Calculated properties

ilmenite cadmium titanate (No. 148) by GW (G0W0@r2SCAN) -> computed band gap 4.85 eV; vs experiment: CdTiO3 (R-3): band gap = 3.98 eV (film, 125.07 nm, UV-Vis transmission)
Ag2InAsS4 (No. 40) by M06-SX (remark: doubtful: the cells may differ in a second way, such as a distortion that only some of them made, so their differences needn't come from the stated change) -> computed band gap 2.68 eV
Ac2SeH4 (No. 166) by HSE -> computed band gap 3.58 eV
ilmenite silver antimonate by HSE -> computed band gap 1.82 eV; vs experiment: optical gap = 2.5 eV (at room temperature, by spectroscopic ellipsometry, on a pressed pellet)
CsSbS2 (P21/c) by r²SCAN -> computed band gap 2.16 eV
B2Al5As4Bi3 (No. 160), under 1 GPa by SCAN+rVV10 -> computed band gap 0.00 eV
CsScSnS4 (No. 12) by HSEsol -> computed band gap 1.57 eV
CaPb2S3 (Immm) by HSE -> computed band gap 1.73 eV
LiBaGaP2 (C2/m), (110) surface, 7.6 Å film by HISS+SOC -> computed band gap 1.79 eV
GaSeI (C2/m) by DD-RSH-CAM -> computed band gap 2.41 eV
In2TeSe (P-6m2) by G0W0 with spin-orbit coupling -> computed band gap 0.80 eV
BeAlGaTe3Se (No. 1) by rSCAN -> computed band gap 1.30 eV
Pb3Hf2TiO9 (No. 156) by mBJ -> computed band gap 3.51 eV
YNiSn (No. 62) by r2SCAN+rVV10 -> computed band gap 0.00 eV
LuAlO3 (Imma) by BLYP+D3 -> computed band gap 4.59 eV
Al2NP (No. 31) by B3LYP -> computed band gap 1.62 eV
ScSb2Se2S2Br (No. 12), -2% strain applied along the [010] axis by HSE06+D3(BJ) -> computed band gap 1.80 eV
TiTaMo (C2/m) by r²SCAN -> computed band gap 0.00 eV
Ti3SiO6 (P4/nmm) by r2SCAN+U -> computed band gap 0.26 eV
Al3As2Se (No. 164) by GGA-PBEsol -> computed band gap 0.00 eV
CaMnO2 (No. 59), SL with (m, n) = (4, 4) by HSE (remark: not the ground state) -> computed band gap 2.50 eV
titanyl nitrate (No. 36) by HSE -> computed band gap 3.82 eV
Rb2KCu3AsP (R3m) by HSE -> computed band gap 2.11 eV
CaGe2O5 (Pbam) by HSE -> computed band gap 4.89 eV
Li2HfI6 (No. 148) by HSE -> computed band gap 3.01 eV
SrMg2N2 (No. 164) by r²SCAN -> computed band gap 2.42 eV
InSbTeO6 (P312) by r2SCAN0 -> computed band gap 2.92 eV
Ba6Mg5Ag (No. 65) by r²SCAN -> computed band gap 0.00 eV
TaMo2 (No. 123) by HISS -> computed band gap 0.00 eV
Sc2Mg3 (No. 139) by r2SCAN+rVV10 -> computed band gap 0.00 eV
IGZO (No. 160), +4.5% shear deformation between [0001] and [11-20] by r2SCAN0 -> computed band gap 3.99 eV; vs experiment: unstrained InGaZnO4 (R-3m): band gap = 3.27 eV (powder, optical gap)
Sr3AlV2O9 (P-3m1) by HSE -> computed band gap 0.88 eV